[SevenNet-l3i5 (machine-learned potential)] PbN₃Cl (P2₁/m), +1.6% uniaxial strain along [001] (remark: doubtful: it relaxed to a cell whose proportions differ from the given one's by over 8%): mean atomic volume = 18.5 Å^3/atom
[DFT-PBEsol] RbVN₂ (Fd3̄m), nitrogen-site phosphorus (P_N), 1 in 16 (remark: doubtful: the cell's symmetry or starting geometry may have kept it from a lower structure): substitution energy = 1.63 eV
[DFT-HSE06] Ta₂O₅ (I4̄): calculated lowest direct bandgap = 4.51 eV, mass per unit volume = 7.67 g/cc, ΔE vs. competing phases = -120 meV atom⁻¹ [expt.: Ta2O5 (Amm2): band gap 4.0 eV (powder, diffuse reflectance); Ta2O5 (orthorhombic): density 8.02 g/cm³ (theoretical density)]
[DFT-r2SCAN] Zr₅Pt (P4/mmm): maximum ρλ over the transport axes = 18.5 ×10⁻¹⁶ Ω m²